Calculated properties

HgPbBaO₂Br₂ (Cm, No. 8) by PBEsol => computed band gap Eg 2.70 eV
GaHgZnV (Pmmm, No. 47) by LDA => computed band gap Eg 0.00 eV
CdSiAs2 (P-4m2) by HSE06 => computed band gap Eg 0.25 eV [expt.: CdSiAs2 (I-42d): band gap = 1.6 eV]
RuMnBiO₆ (P4₂nm, No. 102) by HSE06 => computed band gap Eg 0.14 eV
CdAlSbSe (R3m), -1% biaxial strain in the (0001) plane by optB88-vdW => computed band gap Eg 0.43 eV
BiCuBaTe₃ (P2₁/m, No. 11) by HSE06 => computed band gap Eg 1.21 eV
SrSiOSe₂ (P2₁2₁2₁, No. 19) by HSE06 => computed band gap Eg 4.35 eV
Zn₅Ag (F4̄3m, No. 216) by HSE06 => computed band gap Eg 0.00 eV